Calculated properties

- Fe3Co4Pt (I4/mmm), neutral Co-on-Fe antisite (14-fold site), 32-atom cell: DFT (r2SCAN) average DOS within approximately ±0.4 eV of the Fermi level 0.589 states/eV per atom, spin polarization around the Fermi energy -58.76 %, net spin magnetic moment per cell 64.55 Bohr magnetons, maximum site-projected spin moment 3.175 Bohr magnetons
- α-tungsten monoboride: revPBE+D3 a 3.106 Å, unit-cell edge length c 16.798 Å [experiment: a = 3.115, c = 16.93 Å (diffraction)]